According to HSE06 + spin-orbit coupling, n-type carriers in zinc succinate (ZnH4C4O4) in C2/c, no. 15 has a Seebeck coefficient S at T = 900 K and doping concentration 1e+18 cm⁻³ of -828 μV K⁻¹, a Seebeck coefficient S at T = 900 K and doping concentration 1e+19 cm⁻³ of -630 μV K⁻¹, a Seebeck coefficient S at T = 900 K and doping concentration 1e+20 cm⁻³ of -432 μV K⁻¹ and a Seebeck coefficient S at T = 900 K and doping concentration 1e+21 cm⁻³ of -233 μV K⁻¹.
At the HSE06 level, chromium diffusing interstitially in β-gallium oxide (triply positive, unpaired electrons: 3) (remark: In r2SCAN a form with the displaced host atom further from the guest, or the host further rearranged, lies up to 0.3 eV below the lowest compact form; By the program's test, r2SCAN's top is a crossing of two electronic states, and not a smooth saddle) shows a migration energy (Em) parallel to [0 0 1] of 1.44 eV.
At the HSE06 level, zinc oxide (ZnO) in P3m1, no. 156 shows a calculated band-gap energy of 2.45 eV. In experiments on ZnO (phase not stated), the band gap is 3.37 eV (bulk literature value).
At the r²SCAN+rVV10 level, amorphous Zn46Ga23In17W14 oxide (remark: a learned potential made the glass; this method failed its lab check; its conductivities tend to be low) shows a κAF(600 K) of 0.764 W/(m·K).
At the r²SCAN+rVV10 and r²SCAN level, AlBi2BrCl4Se2 in P-1, no. 2 shows an average LO phonon energy of 19 meV.
According to r2SCAN, Cl6GeTlY in P312, no. 149 has a bandgap (r2SCAN, SOC not included) of 3.99 eV.
According to r2SCAN, Ca2AgP in P21/m has a valence-band separation Ev1 − Ev2 of 0.71 eV.
At the r2SCAN level, Rh2CoSn in I4/mmm shows a L* (CIELAB colour) of 74, a CIELAB red-green coordinate a* of 4, a b* (CIELAB color) of -3 and a CIE 1976 a,b chroma of 5.
At the r2SCAN level, P2Pd3Sr in C2/m, no. 12 shows a formation energy from the elements of -0.82 eV atom⁻¹.
According to r2SCAN, Ba2InO6Sn in Fm-3m, no. 225 has a ħω_p of 1.79 eV, a Fermi-surface rms average of vF of 1.72 ×10⁵ m/s, a figure of merit ρ0λ of 27.9 ×10⁻¹⁶ Ω m² and a spin polarization of the current of -100 %.
According to HSE06, Zn2Si2SbAs3 in C2 has a calculated minimum direct band gap of 1.39 eV.
According to r²SCAN+U, Ba2LaMoO6 in C2/m has a B/G of 3.09, a vl of 5.40 km s⁻¹, a vt of 2.57 km s⁻¹, an average speed of sound of 2.89 km s⁻¹, a Debye temperature θD of 341 K and a minimum lattice thermal conductivity of 0.92 W/(m·K).
At the r2SCAN level, GaLuO3 in P63cm, no. 185 (at T = 300 K) shows a frequency ω at which the normalized cumulative κL of 100 nm grains reaches 50% of 81 cm⁻¹ and a frequency ω at which the normalized cumulative κL of 100 nm grains reaches 90% of 179 cm⁻¹.
According to r²SCAN+U, CoFe2O6Pa in Pc, no. 7 has an unsigned on-site spin magnetic moment (Co, w/ SOC) of 2.57 μ_B and a net spin moment with SOC of 2.00 μB per formula unit.
According to optB88-vdW, wurtzite indium nitride has a bulk modulus of 125 GPa. In the lab, it shows a bulk modulus of 125 GPa (wurtzite, X-ray diffraction).
According to r2SCAN, Ba12Ga5In in C2/m, no. 12 has a net magnetic moment μ of 0.12 μB/atom.
According to HSE06 + spin-orbit coupling, p-type carriers in indium oxyhydroxide (InO(OH)) in Pmn21, no. 31 has a Seebeck coefficient S at T = 900 K and doping concentration 1e+18 cm⁻³ of 902 μV K⁻¹, a Seebeck coefficient S at T = 900 K and doping concentration 1e+19 cm⁻³ of 704 μV K⁻¹, a Seebeck coefficient S at T = 900 K and doping concentration 1e+20 cm⁻³ of 506 μV K⁻¹ and a Seebeck coefficient S at T = 900 K and doping concentration 1e+21 cm⁻³ of 312 μV K⁻¹.
At the HSE06+D3(BJ) level, ZrNbTe4 in C2/m shows a near-Fermi-level density of states (DOS, window half-width ≈ 0.2 eV) of 0.438 states/eV per atom.
At the r²SCAN + spin-orbit coupling level, p-type carriers in Ba2S6TaZr in P21/c, no. 14 (remark: The undoped crystal's own electrons and holes change the coefficient by 10 μV/K or more up to 10²¹ per cm³ at 300 K, up to 10²¹ at 600 K and up to 10²¹ at 900 K, and the second set's often at heavier doping and lower temperature too. Those values, of which some even have their sign reversed, hang on the overlap, and on giving electrons and holes the same relaxation time. r2SCAN can close a real gap. HSE06 gives these bands no gap) shows a Seebeck coefficient S at T = 300 K and doping concentration 1e+18 cm⁻³ of -10 μV K⁻¹, a Seebeck coefficient S at T = 300 K and doping concentration 1e+19 cm⁻³ of -10 μV K⁻¹, a Seebeck coefficient S at T = 300 K and doping concentration 1e+20 cm⁻³ of -11 μV K⁻¹ and a Seebeck coefficient S at T = 300 K and doping concentration 1e+21 cm⁻³ of -13 μV K⁻¹.
At the r2SCAN level, Ag5AlPd2 in Pbam, no. 55 shows an ε2^inter(0.5 eV) of 130, an ε2^inter(0.75 eV) of 69, an ε2^inter(1 eV) of 38, an ε2^inter(1.25 eV) of 24, an ε2^inter(1.5 eV) of 14 and an ε2^inter(2 eV) of 7.0.
At the r²SCAN with hybrid band edges level, amorphous Si0.9P0.1O2.05 on GaN (remark: a learned potential made the glass) shows a valence band offset (VBO, barrier for holes) of 2.554 eV.
According to r²SCAN+rVV10, rhombohedral Al2O3(0001) with a RbTbSe2(0001) overlayer, lattice match 2 has a separation work of 0.435 J/m², a shortest nearest-neighbor distance across the interface of 2.71 angstrom and a potential step due to the interface dipole of -1.37 eV.
According to r2SCAN, Al3Mn2Ni in P4/mmm, no. 123 has a C11 of 188 GPa, a C12 of 54.0 GPa, a C13 of 80.6 GPa, a C33 of 132 GPa, a C44 of 128 GPa and a C66 of 92.2 GPa.
According to r²SCAN+rVV10, C4H14Cl2N2 in P21/c, no. 14 has a formation energy from the elements of -0.41 eV atom⁻¹.
At the vdW-DF3-opt2 level, Ag2BiGaSe4 in I-4, no. 82 shows a formation energy from the elements of -0.24 eV atom⁻¹.
According to HSE06, nitrogen on the oxygen site adjacent to germanium on the aluminum site (NO–GeAl) in sapphire (alumina) (remark: Ge_Al–N_O(+4) may not be converged) has a trap level Et − Ev (4+/2+) of 0.51 eV and a trap depth Ec − Et (4+/2+) of 7.59 eV.
According to PBEsol, CdCu2I4 in P-42m, no. 111 has a lowest ω_opt(Γ) (< 0 if imaginary) of 42.48 cm⁻¹.
According to PET-MAD-S 1.6 (machine-learned potential), Al2Cd2Te6Zn in P1, no. 1 has a bulk modulus of 31 GPa.
At the HSE06 level, cooperite (platinum(II) sulfide) shows an average volume per atom of 18.6 Å3/atom. As measured, PtS (P42/mmc) has a volume of 18.36 Å³/atom (diffraction).
At the r²SCAN, with independent particles level, Hg6Th in P4/mmm, no. 123 shows a 193 nm k value of the film of 1.54 and a real part of the film's complex refractive index at 193 nm of 0.91.
According to r2SCAN, NiSi2 on Ga2AsSb(001) has an interface energy per unit area of 1.00 J/m².
At the PBEsol level, ordered Si0.5Sn0.5 in I-4, no. 82 (ε_biax = -0.8% in the (001) plane) shows an average volume per atom of 26.3 Å3/atom.